MnCu8Ga2 (C2/m, no. 12) by DFT-r2SCAN -> energy above hull 46 meV/atom, cohesive energy 3.70 eV/atom, states at Fermi level 0.27 per eV per atom, unenhanced Sommerfeld coefficient 7.0 mJ/(mol K²), density 8.61 g/cm³
delafossite CoPdO2 (R-3m, no. 166) by r2SCAN+U -> energy above hull 0.0 meV/atom, states at Fermi level 0.12 per eV per atom, unenhanced Sommerfeld coefficient 1.12 mJ/(mol K²), density 7.99 g/cm³ [measured: Sommerfeld coefficient = 1.28 mJ/(mol K²)]
Tl3(SeO4)2 (R-3m, no. 166) by r2SCAN+rVV10 -> energy above hull 12 meV/atom, cohesive energy 3.58 eV/atom, states at Fermi level 0.19 per eV per atom, unenhanced Sommerfeld coefficient 5.7 mJ/(mol K²), density 7.27 g/cm³, formation energy with spin-orbit coupling -0.824 eV/atom
Sc2RhGe3 (Cm, no. 8) by DFT-r2SCAN -> energy above hull 102 meV/atom, cohesive energy 4.91 eV/atom, states at Fermi level 0.51 per eV per atom, unenhanced Sommerfeld coefficient 7.26 mJ/(mol K²), density 6.48 g/cm³
Cu2NiGeSe4 (C2, no. 5) by DFT-r2SCAN -> energy above hull 30 meV/atom, cohesive energy 3.60 eV/atom, states at Fermi level 0.10 per eV per atom, unenhanced Sommerfeld coefficient 1.84 mJ/(mol K²), density 5.67 g/cm³
ScIn8 (I4/mmm, no. 139) by DFT-r2SCAN -> energy above hull 90 meV/atom, cohesive energy 2.67 eV/atom, states at Fermi level 0.53 per eV per atom, unenhanced Sommerfeld coefficient 11.34 mJ/(mol K²), density 7.17 g/cm³
SrAg3Au2 (P6/mmm, no. 191) by DFT-r2SCAN -> energy above hull 34 meV/atom, cohesive energy 3.24 eV/atom, states at Fermi level 0.34 per eV per atom, unenhanced Sommerfeld coefficient 4.74 mJ/(mol K²), density 10.38 g/cm³, formation energy with spin-orbit coupling -0.361 eV/atom
CaPdIn2 (Cmcm) by DFT-r2SCAN -> energy above hull 0.0 meV/atom, cohesive energy 3.46 eV/atom, states at Fermi level 0.39 per eV per atom, unenhanced Sommerfeld coefficient 3.68 mJ/(mol K²), density 6.87 g/cm³
CsCl-type AuZn by DFT-r2SCAN -> energy above hull 11 meV/atom, cohesive energy 2.67 eV/atom, states at Fermi level 0.23 per eV per atom, unenhanced Sommerfeld coefficient 1.08 mJ/(mol K²), density 13.96 g/cm³, formation energy with spin-orbit coupling -0.227 eV/atom [measured: formation enthalpy = -46.1 kJ/mol (298 K)]
Nb5Te (Cmmm, no. 65) by DFT-r2SCAN -> energy above hull 75 meV/atom, cohesive energy 5.84 eV/atom, states at Fermi level 0.62 per eV per atom, unenhanced Sommerfeld coefficient 8.82 mJ/(mol K²), density 8.86 g/cm³, formation energy with spin-orbit coupling -0.095 eV/atom
IrBr2F2 (Cmmm) by r2SCAN+rVV10 -> energy above hull 0.0 meV/atom, cohesive energy 3.47 eV/atom, states at Fermi level 0.39 per eV per atom, unenhanced Sommerfeld coefficient 4.60 mJ/(mol K²), density 7.28 g/cm³, formation energy with spin-orbit coupling -1.017 eV/atom
ScFeZn (Imma) by DFT-r2SCAN -> energy above hull 91 meV/atom, cohesive energy 3.58 eV/atom, states at Fermi level 0.64 per eV per atom, unenhanced Sommerfeld coefficient 4.50 mJ/(mol K²), density 5.86 g/cm³
IrPdPt6 (P4/mmm, no. 123) by DFT-r2SCAN -> energy above hull 37 meV/atom, cohesive energy 5.64 eV/atom, states at Fermi level 1.42 per eV per atom, unenhanced Sommerfeld coefficient 26.80 mJ/(mol K²), density 20.18 g/cm³
Pd5BiSb (P4/mmm, no. 123) by DFT-r2SCAN -> energy above hull 46 meV/atom, cohesive energy 3.93 eV/atom, states at Fermi level 0.69 per eV per atom, unenhanced Sommerfeld coefficient 11.48 mJ/(mol K²), density 11.3 g/cm³, formation energy with spin-orbit coupling -0.279 eV/atom
Ni3Pd2AuSe8 (R3m, no. 160) by DFT-r2SCAN -> energy above hull 34 meV/atom, cohesive energy 3.57 eV/atom, states at Fermi level 0.43 per eV per atom, unenhanced Sommerfeld coefficient 14.3 mJ/(mol K²), density 7.32 g/cm³, formation energy with spin-orbit coupling -0.293 eV/atom
K4AmNb5O15 (C2/m, no. 12) by DFT-r2SCAN -> energy above hull 0.0 meV/atom, cohesive energy 6.06 eV/atom, states at Fermi level 0.18 per eV per atom, unenhanced Sommerfeld coefficient 10.8 mJ/(mol K²), density 5.71 g/cm³, formation energy with spin-orbit coupling -2.841 eV/atom
YAg3 (I4/mmm) by DFT-r2SCAN -> energy above hull 52 meV/atom, cohesive energy 3.39 eV/atom, states at Fermi level 0.51 per eV per atom, unenhanced Sommerfeld coefficient 4.76 mJ/(mol K²), density 8.51 g/cm³
Na3Sr(O2)4 (Fmmm, no. 69) by DFT-r2SCAN -> energy above hull 46 meV/atom, cohesive energy 3.43 eV/atom, states at Fermi level 0.54 per eV per atom, unenhanced Sommerfeld coefficient 15.2 mJ/(mol K²), density 2.95 g/cm³
La3In7 (Cmmm, no. 65) by DFT-r2SCAN -> energy above hull 55 meV/atom, cohesive energy 3.45 eV/atom, states at Fermi level 0.57 per eV per atom, unenhanced Sommerfeld coefficient 13.5 mJ/(mol K²), density 7.31 g/cm³
MgWPt6 (P4/mmm, no. 123) by DFT-r2SCAN -> energy above hull 0.0 meV/atom, cohesive energy 5.95 eV/atom, states at Fermi level 0.50 per eV per atom, unenhanced Sommerfeld coefficient 9.44 mJ/(mol K²), density 18.76 g/cm³, formation energy with spin-orbit coupling -0.454 eV/atom
Y2Cu2Si (C2/c, no. 15) by DFT-r2SCAN -> energy above hull 94 meV/atom, cohesive energy 4.58 eV/atom, states at Fermi level 0.59 per eV per atom, unenhanced Sommerfeld coefficient 7.00 mJ/(mol K²), density 5.86 g/cm³
Mg2Ge (Pnma) by DFT-r2SCAN -> energy above hull 93 meV/atom, cohesive energy 2.69 eV/atom, states at Fermi level 0.11 per eV per atom, unenhanced Sommerfeld coefficient 0.81 mJ/(mol K²), density 3.37 g/cm³ [measured: Mg2Ge (antifluorite, Fm-3m): density = 3.08 g/cm³]
Ca5LaIn3 (P63/mcm, no. 193) by DFT-r2SCAN -> energy above hull 60 meV/atom, cohesive energy 2.83 eV/atom, states at Fermi level 1.01 per eV per atom, unenhanced Sommerfeld coefficient 21.51 mJ/(mol K²), density 3.94 g/cm³
HgSnBi2 (R-3m, no. 166) by r2SCAN+rVV10 -> energy above hull 100 meV/atom, cohesive energy 2.23 eV/atom, states at Fermi level 0.55 per eV per atom, unenhanced Sommerfeld coefficient 5.16 mJ/(mol K²), density 10.31 g/cm³, formation energy with spin-orbit coupling 0.062 eV/atom